SevenNet-l3i5 (machine-learned potential) run on PdNiV4 [Cmmm] finished: mean atomic volume = 13.3 Å³ per atom
r2SCAN run on Li7N4H5 [Pna2_1] finished: mean atomic volume = 8.0 Å³ per atom
r2SCAN run on ZnCuZr [P-62m] finished: mean atomic volume = 16.1 Å³ per atom
r2SCAN run on AcPO [Cmcm] finished: mean atomic volume = 20.9 Å³ per atom
LDA run on SrCrO4 [P21/c] finished: mean atomic volume = 13.4 Å³ per atom; vs experimental value: volume = 14.26 Å³/atom (diffraction)
r2SCAN+rVV10 run on C2H10ClFeN6O3S2 [P-1] finished: mean atomic volume = 11.5 Å³ per atom
r2SCAN, at 300 K with vibrations run on KF [Fm-3m] finished: mean atomic volume = 19.4 Å³ per atom; vs experimental value: volume = 19.11 Å³/atom (diffraction)
OFR2 run on Nb5Pd [P4/mmm] finished: mean atomic volume = 17.2 Å³ per atom
r2SCAN run on Si4O7S2 [P1] finished: mean atomic volume = 16.5 Å³ per atom
r2SCAN+rVV10 run on Ca2GeTe4 [Pnma] finished: mean atomic volume = 35.7 Å³ per atom
r2SCAN+rVV10 run on TiGaAuS4 [P2_1/c] finished: mean atomic volume = 21.2 Å³ per atom
r2SCAN+D4 run on KSi2P3 [C2/c] finished: mean atomic volume = 22.3 Å³ per atom; vs experimental value: volume = 22.44 Å³/atom (296 K, diffraction)
r2SCAN+rVV10 run on Ti8Na8S31 [P1] finished: mean atomic volume = 20.9 Å³ per atom
r2SCAN run on Zn6SSeTe4 [P3m1] finished: mean atomic volume = 26.1 Å³ per atom
r2SCAN+rVV10 run on CaLi2At4 [C2/m] finished: mean atomic volume = 35.7 Å³ per atom
r2SCAN run on Ti2Zr3Pb5O15 [Cm] finished: mean atomic volume = 13.8 Å³ per atom